DFT results

| Compound | Space group | System | Functional | Result | expt. |
|---|---|---|---|---|---|
| ordered BCl₀.₅Br₂.₅ | Pm | - | HSE06+D3 | lowest zone-center optical phonon frequency (negative if imaginary) 20.87 1/cm | - |
| Tl2HgPaI6 | R3 | - | r2SCAN+rVV10 | magnetic moment per atom 0.10 μB/atom | - |
| Li₂PdAl | F4̄3m | - | DFT-PBEsol | ΔEf -0.51 eV/atom | - |
| MnGe4Se5 | Immm | - | DFT-HSE06 | calculated bandgap 0.45 eV | - |
| Ru₂Rh₃ | C2/m | Mössbauer hyperfine parameters of 99Ru | DFT-r2SCAN | isomer shift at Ru nuclei with respect to a metallic Ru absorber -0.04 mm/s; ruthenium nuclear quadrupole coupling e²Qq -0.10 mm/s; Vzz(Ru) -1.31 ×10²¹ V/m²; EFG asymmetry (Ru) 0.33 | - |
| w-BN | P63mc | +2.25% shear strain between [11-20] and [1-100] | DFT-HSE06 | calculated smallest direct gap 9.816 eV; strain-induced change in total energy 3.951 meV per atom; τ_shear 9.645 GPa | BN (hexagonal (layered), P63/mmc): smallest direct gap = 6.42 eV (film, 300 K, photocurrent excitation spectroscopy) |
| In₂Se₃ | R3̄c | - | r2SCAN+rVV10 | 5s-projected local density of states at the Fermi level per eV per indium atom 0.00; 5p-projected local density of states at the Fermi level per eV per indium atom 0.00; 4p-projected local density of states at the Fermi level per eV per selenium atom 0.010 | - |
| Mg2BeHgZn2Te6 | C2 | - | DFT-r2SCAN | lowest zone-center optical phonon frequency (negative if imaginary) 35.09 1/cm; mean clamped-ion dielectric constant 7.237; long-wavelength refractive index n∞ averaged over polarisation directions 2.690 | - |
| ν-SmBO₃ | - | at 600 K | DFT-r2SCAN | lattice contribution to the thermal conductivity 1.8 W/mK; isotope-pure lattice thermal conductivity (LTC) 1.8 W/mK; κph with boundary scattering for 100 nm grains 1.6 W/mK; lattice thermal diffusivity 0.59 mm²/s; volumetric heat capacity at constant volume 3.01 MJ/(m³ K); Cv-weighted anharmonic phonon linewidth as % of frequency 5.3 | - |
| MnCo₅Ga₄ | P4/mmm | - | DFT-PBEsol | magnetic moment per atom 0.47 μB/atom | - |
| C₂₆H₃₆N₄O₈Zn | P1̄ | - | r2SCAN+rVV10 | nearest-neighbour bond length d(H–O) 0.98 angstrom; nearest-neighbour bond length d(N–H) 1.02 angstrom; nearest-neighbour bond length d(H–C) 1.08 angstrom; nearest-neighbour bond length d(C–O) 1.26 angstrom; nearest-neighbour bond length d(N–C) 1.33 angstrom; NN C–C separation 1.39 angstrom | - |
| CuAl₄ | P4/nmm | - | DFT-r2SCAN | intermediate-to-maximum principal plasma frequency ratio 1; planar-surface αs 15 %; T_vis (daylight, 10 nm thick film) 11 %; localized surface plasmon resonance quality factor −ε1/ε2 at 350 nm 2.12; reflectance at 350 nm 82 %; difference in reflectivity between polarization directions at a wavelength of 350 nm 2 points | - |
| Al₂TeS₂ | I4₁md | holes | r2SCAN+SOC | thermoelectric power (TEP) at 600 K with doping of 1e+18 per cubic centimetre 766 uV/K; thermoelectric power (TEP) at 600 K with doping of 1e+19 per cubic centimetre 568 uV/K; thermoelectric power (TEP) at 600 K with doping of 1e+20 per cubic centimetre 369 uV/K; thermoelectric power (TEP) at 600 K with doping of 1e+21 per cubic centimetre 172 uV/K | - |
| Sc3Ga5 | Cmcm | - | DFT-r2SCAN | real permittivity ε′ at 633 nm -1.2; Im(ε) at 633 nm 19 | - |
| CsZn₂CrBr₈ | R3̄ | - | r2SCAN+U+rVV10 shifted to the HSE06 gap | calculated E_onset − Eg 0.07 eV; threshold energy for direct absorption of 10 per micrometer 3.13 eV; α_direct at λ = 589 nm 0.00 per μm; η_max of an ideal 0.5 μm thick solar cell (direct transitions only) 13.3 % | - |
| Ac2SnTe | I41/amd | (001) surface | DFT-r2SCAN | surface formation energy 0.52 J m⁻² | - |
| Ir₄AgCu | Amm2 | -2.4% uniaxial strain along [010] | DFT-PBEsol | cell volume per atom 13.9 Å3/atom | - |
| Pd₃Zn | P6₃/mmc | - | DFT-r2SCAN | ⟨V_Bader⟩(Pd) 15.7 Å3; ⟨V_Bader⟩(Zn) 11.2 Å3 | - |
| Ba₃Pd₃Au | C2/m | - | DFT-r2SCAN | intraband plasma frequency 2.19 eV; Fermi-surface rms average of vF 4.21 ×10⁵ m/s; resistivity–mean free path product (ρλ) 45.7 ×10⁻¹⁶ Ω m²; min. plasma freq. 1.59 eV; highest plasma frequency ωp in any direction 2.64 eV; resistivity–mean free path product along the best axis 33.3 ×10⁻¹⁶ Ω m² | - |
| Ni₁₂Sn₃Sb | P4/mmm | Mössbauer hyperfine parameters of 121Sb | DFT-r2SCAN | antimony isomer shift referenced to InSb 2.90 mm/s; antimony nuclear quadrupole coupling e²Qq -0.16 mm/s; Vzz(Sb) 0.37 ×10²¹ V/m²; EFG asymmetry (Sb) 0.00 | - |
| Y2NiGe6 | Amm2 | - | DFT-r2SCAN | elastic constant C11 158 GPa; elastic constant C12 47.2 GPa; elastic constant C13 46.2 GPa; elastic constant C22 174 GPa; elastic constant C23 50.7 GPa; elastic constant C33 196 GPa | - |
| Rb2Ag2HgCl6 | R-3m | - | r2SCAN+rVV10 | EFG asymmetry (Rb) 0.00; Vzz(Ag) 20.3 ×10²¹ V/m²; EFG asymmetry (Ag) 0.00 | - |
| HgAl₂Se₄ | Fd3̄m | - | DFT-r2SCAN | average net Bader charge per Hg atom 0.44 e; average net Bader charge per Al atom 2.22 e; average net Bader charge per Se atom -1.22 e | - |
| CoAm₂(SO₄)₂(TeO₃)₂ | P1̄ | - | DFT-HSE06 | calculated smallest direct gap 3.20 eV | - |
| AgGaTe₂ | I4̄2d | native Ag interstitial (Agᵢ) | r2SCAN+rVV10 with HSE06 band edges | (0/+) level relative to the valence band maximum 1.24 eV; (0/+) level's depth below the conduction band minimum 0.01 eV | - |
| Ni₃IrSi₂ | Pmc2₁ | - | DFT-r2SCAN | modulus of rigidity 76.7 GPa; tensile modulus 208 GPa; Poisson's ratio ν 0.36; ρ 10.2 g/cm^3; bulk modulus under hydrostatic loading 237 GPa; universal elastic anisotropy (AU) 0.71 | - |
| ordered Mg₀.₂₅Cd₀.₂₅Zn₀.₅Te₀.₂₅Se₀.₇₅ | Pm | - | PBEsol+U | calculated bandgap 0.37 eV | - |
| rhombohedral Bi₂Se₃(0001) deposited on trigonal BaMg₂Bi₂(0001) | - | - | r2SCAN+rVV10 | W_sep 0.47 J m⁻²; minimum interfacial distance 2.80 angstrom | - |
| Ca₂Ag₃Ga | Cm | - | DFT-r2SCAN | elastic constant C46 4.5 GPa | - |
| AuSn | Pnma | - | DFT-r2SCAN | Fermi-level density of states g(EF) in the presence of SOC 0.43 per eV per atom | - |
| Mg₃Se₂S | Cc | Se-on-S antisite (Se_S), in the growth that favours it most | r2SCAN+rVV10 with HSE06 band edges | defect formation energy with EF halfway between the VBM and CBM -0.07 eV | - |
| Re(0001) coating on HfN(110) | - | - | r2SCAN+rVV10 | W_sep 4.40 J m⁻²; metal–substrate work of adhesion Wa (not exceeding 2σ_metal) 4.40 J m⁻²; contact angle (CA) 68 °; equilibrium interface separation deq 2.14 angstrom | - |